Computed values

ordered BaGe0.5Si1.5O5 (P2_1, #4) by r²SCAN shifted to the HSE06 gap → refractive index at 589 nm (nearly perpendicular to the bc plane) 1.63, refractive index at 589 nm (at 4° from c) 1.64, refractive index at 589 nm (along b) 1.66
RbCoF3 (Cmcm) by r²SCAN+U and HSE06 → static dielectric constant 6.4 [experiment: RbCoF3 (Pm-3m): static permittivity 6.14 (capacitance at 100 kHz)]